DFT results

We ran r²SCAN on As2 Nb1 V1 [Pnma] and found that its energy above hull is 83 meV/atom, its cohesive energy is 4.85 eV/atom, its states at Fermi level is 0.12 per eV per atom, its unenhanced Sommerfeld coefficient is 1.12 mJ/(mol K²) and its density is 7.33 g/cm³. We ran r2SCAN+rVV10 on CsICl2 (cesium dichloroiodide) [R-3m] and found that its vibrational entropy (50 K) is 43.2 J/(mol K), its vibrational entropy (100 K) is 91.2 J/(mol K), its vibrational entropy (200 K) is 152.0 J/(mol K), its vibrational entropy (298 K) is 190.4 J/(mol K), its vibrational entropy (600 K) is 258.8 J/(mol K) and its vibrational entropy (1000 K) is 309.6 J/(mol K). When O11 V2 W2 [P-1] is calculated with r2SCAN+U, harmonic, at constant volume, the harmonic heat capacity at 298 K by r2SCAN+U is 272 J/(mol K). We ran GGA-PBEsol on Al2AsSb [P3m1] and found that its entropy at 298.15 K is 124.08 J/(mol K). When Al1 Hf1 Pd2 [P63/mmc] is calculated with GGA-PBEsol, the mean linear thermal expansion coefficient at 300 K is 9.002 10⁻⁶/K, the mean Grüneisen parameter at 300 K is 1.920, the heat capacity at constant pressure at 300 K is 96.52 J/(mol K) and the entropy at 298.15 K is 136.92 J/(mol K). Experimentally, Al1 Hf1 Pd2 (cubic Heusler, Fm-3m) has a linear thermal expansion coefficient of 14 10⁻⁶/K (293 to 723 K, high-temperature powder x-ray diffraction). We ran r²SCAN on Sc5Al4 [P63/mcm] and found that its energy above hull is 50 meV/atom, its cohesive energy is 4.23 eV/atom, its states at Fermi level is 0.84 per eV per atom, its unenhanced Sommerfeld coefficient is 17.73 mJ/(mol K²) and its density is 3.01 g/cm³. When Ca1 Hg2 [P6/mmm] is calculated with r²SCAN, the specific heat at 300 K is 0.178 J/(g K) and the electrons part of heat capacity is 0.9 J/(mol K). When Ca4Au3Bi [I4/mmm] is calculated with r²SCAN, the energy above hull is 62 meV/atom, the cohesive energy is 3.46 eV/atom, the states at Fermi level is 0.42 per eV per atom, the unenhanced Sommerfeld coefficient is 7.84 mJ/(mol K²), the density is 7.89 g/cm³ and the formation energy with spin-orbit coupling is -0.846 eV/atom. We ran PBEsol+DMFT on VP (vanadium phosphide) [Pnma] and found that its electronic heat capacity coefficient γ is 2.280 mJ/(mol K²). When Al6 Ba5 [P-6m2] is calculated with r²SCAN, the energy above hull is 20 meV/atom, the cohesive energy is 3.15 eV/atom, the states at Fermi level is 0.51 per eV per atom, the unenhanced Sommerfeld coefficient is 13.3 mJ/(mol K²) and the density is 3.92 g/cm³. When Co1 Cu2 Ni1 [C2/m] is calculated with PBEsol+DMFT, the electronic heat capacity coefficient γ is 75.76 mJ/(mol K²). When H4 K2 Mg1 [I4/mmm] is calculated with r²SCAN, the vibrational entropy (50 K) is 9.8 J/(mol K), the vibrational entropy (100 K) is 36.4 J/(mol K), the vibrational entropy (200 K) is 81.2 J/(mol K), the vibrational entropy (298 K) is 118.3 J/(mol K), the vibrational entropy (600 K) is 207.2 J/(mol K) and the vibrational entropy (1000 K) is 287.0 J/(mol K). When ScZr3Fe8 [R3m] is calculated with r²SCAN, the energy above hull is 0.0 meV/atom, the cohesive energy is 5.07 eV/atom, the states at Fermi level is 0.52 per eV per atom, the unenhanced Sommerfeld coefficient is 14.9 mJ/(mol K²) and the density is 7.15 g/cm³. We ran PBEsol+DMFT on O1 Ti6 [P-31m] (uniaxially strained by +3.6% along [0001]) and found that its electronic heat capacity coefficient γ is 15.785 mJ/(mol K²). We ran PBEsol+DMFT on Co2 Er1 Zr1 [Fm-3m] (ε_biax = +1.5% in the (110) plane) and found that its electronic heat capacity coefficient γ is 16.096 mJ/(mol K²). When Mg1 Sn1 Tm1 [I4/mmm] is calculated with r²SCAN (remark: 4f levels left out), the energy above hull is 0.0 meV/atom, the states at Fermi level is 0.30 per eV per atom, the unenhanced Sommerfeld coefficient is 2.13 mJ/(mol K²), the density is 7.00 g/cm³ and the formation energy with spin-orbit coupling is -0.622 eV/atom.